InAl$_2$P$_3$(11-20) slab [P3m1], 4.0 Å thick / LDA (remark: doubtful: it includes the strain energy of another functional's geometry) / surface energy: 0.78 J/m2
CrB-type VB / r2SCAN / volume: 9.0 Å³/atom; vs lab value: volume 9.43 Å³/atom (diffraction)
Cs$_3$Pd$_6$Se$_8$ [Amm2] / r2SCAN / density: 5.27 g/cm³ / energy above competing phases: 33 meV/atom / cohesive energy: 3.49 eV/atom / states at Fermi level: 0.44 per eV per atom
NaMn$_2$F$_6$ [Pc] / r2SCAN+U / computed band gap: 0.00 eV
TiPtGe$_2$ [Pmn2$_1$] / optB88-vdW / density of states within about 0.4 eV of the Fermi level: 0.500 states/eV per atom
Rb$_2$CdSiO$_4$ [I-4] / HSE06 / computed band gap: 4.38 eV
BaTiO3 [Amm2], +3% uniaxial strain along [010] / PBEsol / lowest optical phonon at the zone centre (negative if imaginary): 145.2 cm⁻¹ / mean electronic relative permittivity: 5.736 / long-wavelength refractive index (mean over directions): 2.395; vs lab value: unstrained BaTiO3 (P4mm): electronic permittivity 5.76 (approximate, square of visible refractive index 2.4); unstrained BaTiO3 (orthorhombic, Amm2): refractive index 2.395 (at 589 nm, least principal value)
MoO3·H2O [P1] / r2SCAN+D4, at 0 K, by one route / spontaneous polarisation: 34.6 μC/cm²
GeSi$_2$N$_4$ [P2$_1$/m], biaxial ε$_∥$ = -1.2%, (001) plane / PET-MAD-S 1.6 (machine-learned potential) / volume: 10.8 Å³/atom
β-CoAl, biaxial ε$_∥$ = +1.6%, (001) plane / r2SCAN / density of states within about 0.2 eV of the Fermi level: 0.396 states/eV per atom / mean Fermi velocity: 3.063 10⁵ m/s / Drude plasma energy (mean over directions): 3.799 eV / Drude plasma energy (in the basal plane): 3.856 eV / Drude plasma energy (along c): 3.682 eV / resistivity times mean free path, ρλ (mean over directions): 19.10 10⁻¹⁶ Ω m²
LiCa4B3N6 [Im-3m] / r2SCAN / static dielectric constant: 13.5
Mn3Fe4Pt6Al7 [P4mm] / r2SCAN / density: 10.53 g/cm³ / energy above competing phases: 130 meV/atom / cohesive energy: 5.00 eV/atom / states at Fermi level: 0.22 per eV per atom
CrZnAsSe [P3m1] / r2SCAN / formation energy: -0.46 eV/atom
Nb3As2Se5 [I-43m] / HSE06 / computed least direct gap: 1.68 eV / density: 7.29 g/cm³ / energy above competing phases: 60 meV/atom
Nb5Te4 [I4/m], (001) surface, 5.5 Å film / PBEsol / density of states within about 0.2 eV of the Fermi level: 0.741 states/eV per atom
CaMg$_2$As$_2$ [P-3m1] / r2SCAN+D3(BJ) / computed smallest direct gap: 2.429 eV